Simulation summary

Li2SnF6 (space group #150), +2% (10-10) biaxial strain
functional: HSE06 hybrid DFT
remark: doubtful: this method may have relaxed the cell to another structure than the given one
computed band gap: 7.90 eV

TaNi2B4 (space group #71)
functional: HSE03
computed band gap: 0.00 eV

CdMg3Te4 (space group #25)
functional: optB88-vdW
computed band gap: 1.94 eV
expt.: CdMg3Te4 (alloy, F-43m): band gap 2.8 eV (film)

LaZnNiFeO6 (space group Cm)
functional: HSE06 hybrid DFT
computed band gap: 0.28 eV